Computed values

| Formula | Space group | System | experiment | Theory | Remark | Result |
|---|---|---|---|---|---|---|
| SnGaCa2 | Amm2 | - | - | the bands' velocities (r2SCAN, with PBEsol's spin-orbit correction) | - | ħω_p (r²SCAN) 2.56 eV |
| Ag2CaSe2 | P-3m1 | - | - | r2SCAN | - | energy separation between the two highest valence bands 0.00 eV |
| cubic perovskite thallium manganese chloride | - | - | TlMnCl3 (phase not stated): ordered moment = 4.7 μB (for Mn, 4.2 K, neutron diffraction) | r2SCAN+U+rVV10 | - | maximum integrated spin magnetization within an atomic sphere 4.42 μ_B |
| HfMn5Al7 | Imm2 | - | - | r2SCAN | - | resistivity–mean free path product along the worst axis 39.4 ×10⁻¹⁶ Ω m² |
| Bi6Rh7Y4 | Im-3m | - | - | r2SCAN | - | mean Y Bader volume 15.4 Å^3; mean Rh Bader volume 20.7 Å^3; mean Bi Bader volume 24.9 Å^3 |
| SnSc2P | R-3m | - | - | r2SCAN | - | average Sc Bader charge 1.57 e; average Sn Bader charge -1.24 e; average P Bader charge -1.91 e |
| C15H13ClO4 | P-1 | - | - | r2SCAN+rVV10 | - | m_h* (6° from a) 10 mₑ; effective mass of holes in a direction inclined at 6° to [01−1] 34 mₑ; effective mass of holes in a direction inclined at 22° to [011] 47 mₑ |
| Tl2CaI4 | C2/m | - | - | r2SCAN | - | compression modulus 11 GPa |
| PbReO4Cl | Pmn21 | - | - | r2SCAN | - | c_v at 298 K 0.281 kJ/(kg K) |
| HgAg2K2Cl6 | C2/m | - | - | r2SCAN+rVV10 shifted to the HSE06 gap | - | refractive index at 589 nm at 48° to the c axis 1.86; index of refraction along b at a wavelength of 589 nm 1.88; refractive index n at 29° from [100] (λ = 589 nm) 1.90 |
| Rb2P3 | Fddd | - | - | r2SCAN+rVV10 shifted to the HSE06 gap | - | calculated absorption onset relative to the band gap 0.25 eV; energy at which direct absorption first reaches 10 per micrometre 2.04 eV; ideal PCE at 0.5 μm absorber thickness (direct transitions only) 20.7 % |
| HgCuAgGeSe4 | I-4 | - | - | r2SCAN+SOC | The undoped crystal's own electrons and holes change the coefficient by 10 μV/K or more up to 10¹⁹ per cm³ at 300 K, up to 10²⁰ at 600 K and up to 10²⁰ at 900 K, and the second set's often at heavier doping and lower temperature too. Those values, of which some even have their sign reversed, hang on the gap, and on giving electrons and holes the same relaxation time. r2SCAN can close a real gap | n_i(300 K) 2.2e+18 cm^-3; n_i(600 K) 8.6e+18 cm^-3; n_i(900 K) 2.4e+19 cm^-3 |
| LuGeNO2 | Imma | cell parameters taken from LaGeNO2 | - | r2SCAN | - | minimum optical phonon frequency ω_min at the Γ point (imaginary modes negative) -163.4 1/cm |
| TeSe2 | P-3m1 | - | - | r2SCAN+D4 | - | E_form 0.01 eV atom⁻¹ |
| SrKAsO4 | P2_12_12_1 | - | - | HSE06 | - | calculated bandgap 6.00 eV |
| Np3InNa4S8 | R-3m | - | - | r2SCAN | - | Np-projected spin moment magnitude from a calculation with spin-orbit coupling 3.46 μ_B; total spin magnetization with SOC 11.50 μB per formula unit |
| C12H17ClO3 | P-1 | - | - | r2SCAN+rVV10 | - | calculated bandgap 3.93 eV |
| Zr2AuAl | Pmmm | - | - | r2SCAN | - | average Zr Bader charge 1.09 e; average Au Bader charge -1.90 e; average Al Bader charge -0.29 e |
| CaMgOS | Pca21 | - | - | r2SCAN | - | stiffness matrix element C44 39.8 GPa; stiffness matrix element C55 34.6 GPa; stiffness matrix element C66 38.7 GPa |
| Zn4CdTe4S | Imm2 | - | - | r2SCAN+rVV10 and r2SCAN | - | wavenumber of the most intense infrared band 181 1/cm; infrared intensity I_IR of the strongest IR-active phonon 376 km/mol; ΣI_IR 1830 km/mol; largest ω_LO among the polar modes 319 1/cm |
| bismuth sulfide bromide (BiSBr) | P2_1/m | under biaxial strain of -1.6% in the (100) plane | unstrained BiSBr (Pnma): highest zone-centre phonon = 286.7 cm⁻¹ (Raman spectroscopy) | rVV10 | without LO-TO splitting | highest phonon wavenumber at q = 0 (without LO–TO splitting) 251 1/cm |
| SnCuMg | F-43m | - | - | r2SCAN | - | largest phonon frequency in the Brillouin zone 245 1/cm; centroid of the phonon DOS 158 1/cm; Θ_D from the first moment of the phonon DOS 304 K; maximum phonon gap width Δω_max 54 1/cm; zero-point energy correction 29.5 meV per atom; c_v at 298 K 0.343 kJ/(kg K) |
| InI | Cmcm | - | - | r2SCAN+SOC | - | ratio of electrical conductivity to relaxation time at 600 K without doping 3.7e-05 ×10¹⁸ per Ω m s; ratio of electrical conductivity to relaxation time at 900 K without doping 0.0037 ×10¹⁸ per Ω m s |
| Cu12Ge3Si | P4/mmm | - | - | r2SCAN | - | density of states at the Fermi level 0.31 per eV per atom |